| crystal | symmetry | case | method | remark | result | expt. |
|---|---|---|---|---|---|---|
| CTiZr | R3m, rhombohedral | - | LDA | - | formation energy -0.7 eV/atom | - |
| CaPb | P4/mmm, tetragonal | - | r2SCAN | doubtful: it includes the strain energy of another functional's geometry | enthalpy of mixing ΔH_mix with respect to pure Fm-3m calcium and Fm-3m lead -665.9 meV per atom | - |
| fluorite-type NbH2 | Fm-3m | +2.4% uniaxial strain along [001], other dimensions held | PBEsol | - | lowest ω_opt(Γ) (< 0 if imaginary) 1074 cm-1; basal-plane ρe-ph at 300 K 13.04 micro-ohm cm; c-axis electron-phonon resistivity at 300 K 11.54 micro-ohm cm; electron-phonon coupling strength λ 0.409; electron mean free path (EMFP) at 300 K 6.949 nm | - |
| AuHg2O4Tl | P-1, triclinic | - | rev-vdW-DF2 | - | crystal density 10.44 g cm⁻³ | - |
| Ir2Li5Sc | I-42d, tetragonal | - | r2SCAN | - | crystal density 6.66 g cm⁻³; E_coh 3.46 eV/atom; N(EF) 0.39 per eV per atom | - |
| Mo2CuBe3 | R-3m | - | r2SCAN | - | formation energy -0.2 eV/atom | - |
| ZrIrSb | F-43m | - | r2SCAN+rVV10 | - | calculated min. direct gap 2.14 eV | smallest direct gap 1.9 eV (powder, diffuse reflectance) |
| BH7K4 | R3m, rhombohedral | - | r2SCAN+rVV10 | - | crystal density 1.39 g cm⁻³; E_compound − E_competing phases 23 meV per atom; E_coh 2.56 eV/atom | - |